When ordered Sc$_{0.5}$Ga$_{0.5}$N [P3m1, #156] is calculated with r2SCAN, the computed minimum direct band gap is 2.669 eV.
We ran HSE06 on 3C-SiC [F-43m] (+2% uniaxial strain along [110], other dimensions held) and found that its computed minimum direct band gap is 5.533 eV. When unstrained SiC (3C, F-43m) is measured, the smallest direct gap is 6.0 eV (298 K).
We ran HSE06@PBE on NaInSe$_{2}$ [R$\bar{3}$m, #166] (under biaxial strain of +3.6% in the (0001) plane, other dimensions fixed) and found that its computed minimum direct band gap is 1.804 eV.
When ordered In$_{0.5}$Ga$_{0.5}$N [R$\bar{3}$m, #166] (under uniaxial strain of +3% in the [0001] direction, other dimensions fixed) is calculated with revPBE, the computed minimum direct band gap is 0.601 eV. Experiment gives In0.5Ga0.5N (alloy, wurtzite, P63mc) a band gap of 1.75 eV (film, 295 K, optical absorption).
When CdMgTe2 [R3m] is calculated with PW91, the computed minimum direct band gap is 1.347 eV.
We ran r2SCAN+D3(BJ) on CdZn$_{2}$S$_{3}$ [P3m1, #156] and found that its computed minimum direct band gap is 2.011 eV.
When Na$_{2}$HgO$_{2}$ [I4/mmm, #139] (ε$_{biax}$ = -3% in the (001) plane) is calculated with PBE+D3, the computed minimum direct band gap is 1.753 eV.
We ran PBEsol on trigonal tellurium [P3$_{1}$21, #152] (ε$_{biax}$ = +1% in the (0001) plane) (remark: doubtful: the gap is so narrow that the bands may be crossed or inverted) and found that its computed minimum direct band gap is 0.043 eV. Experiment gives unstrained Te (P3221) a band gap of 0.33 eV.
When cassiterite (stannic oxide) (ε$_{biax}$ = -1.5% in the (001) plane) is calculated with PBE, the computed minimum direct band gap is 0.911 eV. When unstrained SnO2 (P42/mnm) is measured, the band gap is 3.6 eV (bulk).
We ran LDA on ZrSnSSe$_{3}$ [P3m1, #156] and found that its computed minimum direct band gap is 0.776 eV.
We ran HSE06@PBE on LaAlSi2O7 [C2] and found that its computed minimum direct band gap is 6.678 eV.
When ScAl$_{2}$N$_{3}$ [P3m1, #156] is calculated with HSE06, the computed minimum direct band gap is 4.281 eV.
We ran GW (G0W0@PBE) on KSnP [P63mc] and found that its computed minimum direct band gap is 1.673 eV.
When the (110) diamond cubic elemental silicon surface (9.7-Å-thick slab passivated with hydrogen) is calculated with HSE06, the computed minimum direct band gap is 1.742 eV. When Si (Fd-3m) is measured, the smallest direct gap is 3.35 eV (298 K, unstrained, E0' transition at zone centre).
We ran PBEsol+D3(BJ) on ordered Ga$_{0.875}$Al$_{0.125}$P [P$\bar{4}$m2, #115] and found that its computed minimum direct band gap is 1.448 eV.
We ran HSE06@PBE on cubic cadmium(II) fluoride (uniaxial [001] strain of -3%) and found that its computed minimum direct band gap is 5.615 eV. In the lab, unstrained CdF2 (Fm-3m) shows a smallest direct gap of 8.4 eV.